Formula  Space group  System  Functional  Remark  Result  expt.
Cs3(B12H12)Cl  R-3m  (11-20) surface, ending in half a plane of Cs over 2 H, from the bulk band edges  DFT (r2SCAN)  -  E$_{vac}$ − E$_{CBM}$ -0.03 eV  -
HfPt$_4$Sb$_4$Zr$_2$  I-42m  -  r2SCAN + SOC  The undoped crystal's own electrons and holes change the coefficient by 10 μV/K or more up to 10¹⁸ per cm³ at 900 K, and the second set's often at heavier doping and lower temperature too. Those values hang on the gap, and on giving electrons and holes the same relaxation time. HSE06 gives these bands a gap of 1.15 eV  Seebeck tensor component S$_{aa}$ at 600 K without doping -243 uV/K; Seebeck tensor component S$_{aa}$ at 900 K without doping -119 uV/K; S$_c$ (undoped, 600 K) -28 uV/K; S$_c$ (undoped, 900 K) -99 uV/K  -
Sc3HfZn2  P4/mmm  -  DFT (r2SCAN)  -  heat of formation -0.24 eV atom⁻¹  -
Ni$_2$RuTa  P4/mmm  -  DFT (r2SCAN)  -  d(log moment)/d(log volume) 5.49; inverse volume compressibility 253 GPa  -
Ag$_2$Au$_3$Ge  P2$_1$/m  -  DFT (r2SCAN)  -  V/N 17.6 Å3/atom  -
C$_2$HAgN$_4$O$_2$  P2$_1$/c  -  r2SCAN+rVV10  -  E$_{hull}$ 549 meV atom⁻¹; cohesive energy E$_c$ 4.54 eV atom⁻¹; mass per unit volume 3.38 g/cc  -
BCl$_2$O$_3$RbZn$_2$  R32  -  DFT (r2SCAN)  -  Bader volume averaged over Rb sites 29.0 Å3; Bader volume averaged over Zn sites 11.4 Å3; Bader volume averaged over B sites 1.7 Å3; Bader volume averaged over O sites 16.8 Å3; Bader volume averaged over Cl sites 37.3 Å3  -
EuPd$_2$Sb$_2$  P4/nmm  -  DFT (r2SCAN)  -  calculated band gap in the presence of spin-orbit coupling 0.00 eV  band gap = 0 eV (metallic, no gap)